DFT results

silver scandium zirconium selenide (AgScZrSe4) [Imma, no. 74] was studied in r2SCAN+rVV10, where its rms atomic displacement of silver per Cartesian direction at 0 K equals 0.047 Å, its rms atomic displacement of scandium per Cartesian direction at 0 K equals 0.050 Å, its rms atomic displacement of zirconium per Cartesian direction at 0 K equals 0.044 Å and its rms atomic displacement of selenium per Cartesian direction at 0 K equals 0.043 Å.
LaScRuSi2 [I-4m2] was studied in r²SCAN, where its lightness (L*) equals 77, its a* coordinate in CIELAB color space equals 1, its CIELAB b* (+ yellow, − blue) equals 3 and its C* equals 3.
ScHf4Zr3N8 [R-3m] was studied in r²SCAN, where its ε2 at 3 eV excluding the intraband (Drude) term equals 0.67 and its ε2 at 5 eV excluding the intraband (Drude) term equals 3.1.
Ca3CePu2N6 [C2/m] was studied in r²SCAN, where its average volume per atom equals 15.3 Å^3/atom.
lanthanum manganese silicide (LaMn2Si2) [I4/mmm, no. 139] was studied in r²SCAN, where its La 5d PDOS per atom integrated over occupied states equals 2.3, its normalized first moment of the occupied La 5d projected density of states about EF equals -2.95 eV, its La 4f PDOS per atom integrated over occupied states equals 0.2, its normalized first moment of the occupied La 4f projected density of states about EF equals -1.96 eV, its Mn 3d PDOS per atom integrated over occupied states equals 5.6 and its normalized first moment of the occupied Mn 3d projected density of states about EF equals -3.25 eV.
Within r2SCAN+rVV10, the (111) face of silver tin phosphide (AgSn2P3) [Cmc21, no. 36] is found to have a surface energy γ of 0.79 J m⁻².
As measured, MnSbSe2Br (Pnma) has a volume of 25.57 Å³/atom (diffraction). Within r2SCAN+rVV10, MnSbSe2Br [Pnma, no. 62] is found to have an average volume per atom of 25.1 Å^3/atom.
Within r2SCAN+rVV10, HfSi2(010) [Cmcm] with a TiAl(110) [P4/mmm] overlayer is found to have an interface separation energy of 3.49 J m⁻², a closest atomic contact across the interface of 2.51 Å and a contact potential difference (CPD) of -1.32 eV.
Within r2SCAN+U, actinium aluminum chromium oxide (Ac3Al2CrO9) [P-3m1, no. 164] is found to have an energy separation to the next valence band of the same spin of 0.02 eV.
CdBaB2O5 [C2, no. 5] was studied in r2SCAN + spin-orbit coupling, where its r²SCAN energy gap with spin-orbit interaction equals 3.37 eV.
Within r²SCAN, Na15SnGe8P [Cmcm] is found to have an average volume per atom of 24.9 Å^3/atom.
Within HSE06, YRb2SbS4 [R-3m, no. 166] is found to have a calculated band gap Eg of 1.63 eV.